GFN1-xTB (tight binding) gives brookite (titania) ((001) biaxial strain, ε = +0.75%) a volume of 9.7 Å³/atom. When unstrained TiO2 (Pbca) is measured, the volume is 10.72 Å³/atom (diffraction).
r²SCAN+U+rVV10 predicts that Rb3Mn2I2Br5 [I4/mmm] has a volume of 33.8 Å³/atom.
PET-OMat-S (machine-learned potential) predicts that CaCu4Sb12 [Im-3, No. 204] has a volume of 25.5 Å³/atom.
r²SCAN+rVV10 predicts that C26H34Ag2N10O6 [P-1, No. 2] has a volume of 8.9 Å³/atom.
rVV10 gives HfBr4 [P2/c] a volume of 31.9 Å³/atom.
r²SCAN+D3(BJ)-ATM+SOC gives MgCdRh8Zn4Ge2 [I4/mmm] a volume of 13.8 Å³/atom.
r²SCAN+rVV10 predicts that magnesium selenide (MgSe) [Pm-3n, No. 223] has a volume of 32.2 Å³/atom.
SCAN predicts that NaRbSe [P4/nmm, No. 129] has a volume of 33.7 Å³/atom.
r²SCAN+rVV10 predicts that Cs2PaUSe6 [Fm-3m, No. 225] has a volume of 32.8 Å³/atom.
DFT (r2SCAN) predicts that YIrIn4 [Pmma, No. 51] has a volume of 22.6 Å³/atom.
hybrid DFT (HSE06) predicts that Lu4HfGe2O12 [P-1] has a volume of 12.1 Å³/atom.
r²SCAN+U gives Li5WBr8 [Cmmm] a volume of 23.7 Å³/atom.
hybrid DFT (HSE06) gives CaPtSiGe2 [I4mm, No. 107] ((110) biaxial strain, ε = +2.4%) a volume of 19.4 Å³/atom.
DFT (PBEsol) gives LiMnIrO6 [P312, No. 149] (remark: doubtful) a volume of 10.5 Å³/atom.
DFT (r2SCAN) gives SrH2 [Fm-3m] a volume of 16.8 Å³/atom. As measured, SrH2 (Pnma) has a volume of 14.93 Å³/atom (293 K, diffraction).
DFT (r2SCAN) gives CsGdSeS [P2/m, No. 10] a volume of 31.6 Å³/atom.
DFT (r2SCAN) gives SrCe2O4 [Pnma] a volume of 16.2 Å³/atom.
SCAN gives MoNb2N3 [P6_3/mmc, No. 194] a volume of 10.6 Å³/atom.
DFT (PBEsol) predicts that manganese tellurite (MnTeO3) [P2_1/c, No. 14] (remark: not the ground state) has a volume of 15.5 Å³/atom.
PET-OMAD-S (machine-learned potential) gives NbVReMoB4 [Amm2, No. 38] (2/2 SL) a volume of 10.0 Å³/atom.
LDA+U predicts that Ti4Co3IrBi4 [P-43m] has a volume of 17.5 Å³/atom.
r²SCAN+U predicts that Mg4Mo3O12 [Pnma] has a volume of 12.2 Å³/atom.
DFT-LDA gives Mo2GaC MAX phase ((0001) biaxial strain, ε = +1%) a volume of 12.9 Å³/atom.
DFT (r2SCAN) gives MgPd5Bi [P4/mmm, No. 123] a volume of 17.4 Å³/atom.